Computed values

Within LAK, Ag2 Ba1 S2 Se2 Sn1 (space group C2) ((001) biaxial strain, ε = +1%) is found to have a calculated bandgap energy of 0.97 eV.

Ba2MgMoO6 (space group Fm-3m) was studied in GW (G₀W₀@r2SCAN), where its calculated bandgap energy equals 3.80 eV. Experimentally, it has a band gap of 2.7 eV (powder, diffuse reflectance).

Within r2SCAN+rVV10, Ga1 O1 Sc3 (space group Pm-3m) is found to have a calculated bandgap energy of 0.00 eV.

Within DD-RSH-CAM, Ba2 Ga1 Nb1 O6 (space group P4/mmm) is found to have a calculated bandgap energy of 3.08 eV.

C1 Ca2 F2 N2 (space group P-3m1) was studied in HSE06, where its calculated bandgap energy equals 5.35 eV.

Within r²SCAN, Al12 Sr1 (space group I4/mmm) is found to have a calculated bandgap energy of 0.00 eV.

TiNb2Mo6 (space group P-31m) was studied in TM, where its calculated bandgap energy equals 0.00 eV.

Al1 Ge2 U1 (space group P4/mmm) was studied in revTPSS, where its calculated bandgap energy equals 0.00 eV.

Within HSE06, Ag1 Ni1 O8 S2 (space group P-1) is found to have a calculated bandgap energy of 1.27 eV.

Ba3 S1 Se2 (space group P-3m1) was studied in r²SCAN, where its calculated bandgap energy equals 2.41 eV.

Within r²SCAN, Mg2 O4 Sn1 Zn1 (space group P2/m) (at a pressure of 4 GPa) is found to have a calculated bandgap energy of 0.72 eV.

Within EV93, Cl6 Pd1 S2 (space group P-1) (at a pressure of 3 GPa) is found to have a calculated bandgap energy of 1.50 eV.